Computed values

At the EAM (force field) level, Pt3Au2 in P-3m1 (+2% biaxial strain in the (11-20) plane) (remark: without LO-TO splitting) shows a highest zone-center phonon of 139 cm-1.
At the PET-OMat-S (machine-learned potential) level, Nb2W3TiC6 in P4mm (remark: without LO-TO splitting) shows a highest zone-center phonon of 686 cm-1.
At the SevenNet-0 (machine-learned potential) level, NaAu3HfTe4 in P-43m (remark: without LO-TO splitting) shows a highest zone-center phonon of 170 cm-1.
At the DFT-PBEsol level, Hg2ZnSeTe2 in Imm2 (under 3 GPa) (remark: without LO-TO splitting) shows a highest zone-center phonon of 201 cm-1.
According to DFT (r2SCAN), PtAlO4 in I4_1md (remark: without LO-TO splitting) has a highest zone-center phonon of 779 cm-1.
At the DFT (r2SCAN) level, EuGa2Si2O8 in P-3 (remark: without LO-TO splitting) shows a highest zone-center phonon of 1150 cm-1.
According to DFT-PBEsol, MgSc2SeSTe2 in P1 (remark: without LO-TO splitting) has a highest zone-center phonon of 331 cm-1.
At the r²SCAN+rVV10 level, BeGaAsTe in P3m1 (remark: without LO-TO splitting) shows a highest zone-center phonon of 548 cm-1.
At the MACE-MPA-0 (machine-learned potential) level, Ca2AlSbO6 in Fm-3m (remark: without LO-TO splitting) shows a highest zone-center phonon of 821 cm-1.
At the SevenNet-0 (machine-learned potential) level, BaSi2 in P6/mmm ((11-20)-plane biaxial strain: -3%) (remark: without LO-TO splitting) shows a highest zone-center phonon of 307 cm-1. Experiment gives BaSi2 (orthorhombic, Pnma) a highest zone-centre phonon of 486 cm⁻¹ (film, Raman microscopy).
At the DFT (r2SCAN) level, C15 ScNi2 (under 2.5 GPa) (remark: without LO-TO splitting) shows a highest zone-center phonon of 340 cm-1.
According to hybrid DFT (HSE06), W8Al3B in P422 (remark: without LO-TO splitting) has a highest zone-center phonon of 578 cm-1.